First-principles data

optPBE-vdW predicts that Zr2PS2 (#12) has a volume of 21.6 Å³/atom.
DFT (r2SCAN) gives Mg2Cd4S4TeSe (#8) a volume of 26.6 Å³/atom.
r²SCAN+rVV10 predicts that BaSi(PO4)N (#154) has a volume of 14.3 Å³/atom.
DFT-PBEsol predicts that Co4PdNi2 (#8) has a volume of 11.1 Å³/atom.
DFT-PBEsol gives VTaNbN3 (P3m1) (at 3 GPa) a volume of 9.8 Å³/atom.
DFT (LDA) gives Mg3S2Se (#71) a volume of 18.2 Å³/atom.
In the lab, YbGa (P4/mmm) shows a volume of 22.97 Å³/atom (diffraction). DFT-PBEsol gives YbGa (Pm-3m) a volume of 21.7 Å³/atom.
EAM (force field) predicts that Au3Ag4 (#71) (uniaxial strain ε = +1.2% along [010]) has a volume of 16.8 Å³/atom.